Simulation summary

When YbPb (P4/mmm) is calculated with r²SCAN, the states at the Fermi level per eV per atom of its element (Yb 5d) is 0.28, the states at the Fermi level per eV per atom of its element (Yb 4f) is 0.55, the states at the Fermi level per eV per atom of its element (Pb 6s) is 0.058 and the states at the Fermi level per eV per atom of its element (Pb 6p) is 0.36. We ran r2SCAN+rVV10 on CrAsSe4 (C2/m, No. 12) (at 300 K) (remark: metallic, and in good metals electrons carry most of the heat; the lattice part leaves out scattering by electrons, so may be too high) and found that its lattice thermal conductivity within one 100 nm grain (a) is 2.0 W/(m K), its lattice thermal conductivity within one 100 nm grain (b) is 5.8 W/(m K) and its lattice thermal conductivity within one 100 nm grain (c) is 6.7 W/(m K). We ran r2SCAN shifted to the HSE06 gap on sodalite-type Li4Al3Ge3O12Br and found that its onset of direct absorption at 10 per μm is 6.96 eV, its direct absorption at 589 nm is 0.00 per μm and its efficiency of an ideal solar cell 0.5 μm thick by direct absorption is 0.0 %. When a free-standing 2D crystal of NbMo2SSe5 (Cm, No. 8) (2 layers) is calculated with vdW-DF2, the work function is 5.72 eV. We ran PET-OMat-S (machine-learned potential) on CaTiNbIr2 (I-4m2, No. 119) and found that its lowest optical phonon at the zone centre (negative if imaginary) is 112.9 cm⁻¹. When p-type carriers in Ca5Si2N6 (C2/c, No. 15) is calculated with r2SCAN+SOC, the highest power factor over relaxation time (300 K) is 7.0 ×10¹⁰ W/(m K² s), the highest power factor over relaxation time (600 K) is 15 ×10¹⁰ W/(m K² s) and the highest power factor over relaxation time (900 K) is 20 ×10¹⁰ W/(m K² s). We ran GGA-PBEsol on a germanium-on-aluminum substitution (Ge(Al)) (4-fold site) in La2ScPt4Al3 (C222, No. 21) (1 in 9) and found that its density of states within about 0.4 eV of the Fermi level is 0.711 states/eV per atom. We ran r²SCAN on HfPd3Zn2 (P-3m1) and found that its volume is 15.4 Å³ per atom. When PtB (I41/amd, No. 141) is calculated with PET-MAD-S 1.6 (machine-learned potential) (remark: doubtful: it relaxed to a cell whose proportions differ from the given one's by over 8%), the volume is 10.7 Å³ per atom. Experimentally, PtB (P63/mmc) has a volume of 9.91 Å³/atom (diffraction). When MoGaAl (Fdd2) is calculated with HSE, the energy of formation is -0.17 eV per atom. When PtAu5 (Cmmm, No. 65) is calculated with r2SCAN+rVV10, the calculated band gap is 0.00 eV. We ran MACE-MPA-0 (machine-learned potential) on Li3As (Immm) and found that its volume is 14.6 Å³ per atom. Experiment gives Li3As (P63/mmc) a volume of 16.27 Å³/atom (diffraction).